formula  space group  case  method  remark  result  expt.
CuAlTe2  I-42d  -  GGA-PBEsol  -  elastic modulus C33 79.35 GPa; elastic modulus C44 34.01 GPa; VRH Poisson's ratio 0.308; polycrystalline longitudinal sound velocity 4.141 km s⁻¹; transverse wave speed cT in a polycrystalline solid 2.179 km s⁻¹; Debye temperature from elastic constants 242.1 K  Debye temperature = 303 K (chalcopyrite)
trigonal B3As2Sb  P3m1, trigonal  uniaxial strain ∥ [0001]: -1.6%  GGA-PBEsol  without LO-TO splitting  ω_max(Γ) 713 cm-1  -
V2O5  F-43m  -  r2SCAN+U  -  volume per atom 13 A^3/atom  V2O5 (Pmmn): volume = 12.65 Å³/atom (diffraction)
monoclinic NiNbO4  P2/c, monoclinic  -  r2SCAN+rVV10  -  highest spin moment of any atom 0.885 μ_B  -
rhombohedral La3Rh2  R-3, rhombohedral  -  r²SCAN  -  crystal density 7.81 g cm⁻³; energy relative to competing phases 19 meV per atom; cohesive energy (E_coh) 5.22 eV per atom; D(EF) 0.74 per eV per atom  -
hexagonal CdB21N21  P-6, hexagonal  gap: G0W0  the Bethe-Salpeter equation (on r2SCAN's bands, from G0W0's gap)  -  calculated excitation energy of the lowest bright exciton (using the G0W0 quasiparticle gap) 4.91 eV  -
monoclinic YScAl2N4  Cm, monoclinic  -  SevenNet-0 (machine-learned potential)  -  lowest ω_opt(Γ) (< 0 if imaginary) -128.2 cm-1  -
rock-salt ZnO  -  external pressure of 6 GPa  HSE06@PBE  -  calculated bandgap energy 2.9 eV  ZnO (P63mc) at ambient pressure: band gap = 3.4 eV (298 K)
V2OsBe3  P63/mmc  -  r²SCAN  -  magnetization M 0.0 Bohr magnetons per atom  -
orthorhombic AsClF4  Cmcm, orthorhombic  -  r2SCAN+D4  -  crystal density 2.96 g cm⁻³; energy relative to competing phases 29 meV per atom  -
tetragonal LaSF  P4/nmm, tetragonal  ε_biax = -1.5% in the (001) plane  GGA-PBEsol  -  lowest ω_opt(Γ) (< 0 if imaginary) 90.94 cm-1; κl,avg (300 K) 5.717 W m⁻¹ K⁻¹; phonon thermal conductivity perpendicular to the c-axis at 300 K 6.056 W m⁻¹ K⁻¹; phonon thermal conductivity along the c-axis at 300 K 5.038 W m⁻¹ K⁻¹; orientation-averaged phonon thermal conductivity at 300 K for isotopically pure material 5.725 W m⁻¹ K⁻¹  -
tetragonal Sr2CrOsO5  I4mm, tetragonal  -  r²SCAN  -  maximum local magnetic moment 2.16 μ_B; net magnetization 0.00 T; magnitude of the spin polarization at the Fermi level 100 %  -
Ni2AgGe  Fm-3m  -  PET-OMat-S (machine-learned potential)  -  lowest ω_opt(Γ) (< 0 if imaginary) 143.7 cm-1  -
tetragonal K4Mn2SiAs4  I-42m, tetragonal  -  r2SCAN+rVV10  -  E_f -0.6 eV per atom  -
monoclinic HfF4  -  -  r²SCAN  -  high-frequency dielectric constant 2.61; lowest optical phonon frequency 81 cm-1; highest zone-centre vibrational frequency including the LO shift 688 cm-1; largest principal refractive index 1.63; largest principal Born effective charge of Hf 5.85 e  -
NiAs-type NiSb  -  -  GGA-PBEsol  -  lattice parameter a 3.915 Å; c 5.073 Å; crystal density 8.900 g cm⁻³; ⟨dNN⟩ 2.564 Å  a = 3.942, c = 5.155 Å (NiAs type), density = 8.74 g/cm³ (breithauptite, X-ray density)